First-principles data

r²SCAN run on tetragonal LuP2Ru2 in I4/mmm finished: enthalpy of formation = -1.1 eV per atom
HSE run on tetragonal N2RbTa in I-42d finished: computed minimum direct energy gap = 3.47 eV [experiment: N2RbTa (Pbca): band gap 2.5 eV (powder, diffuse reflectance)]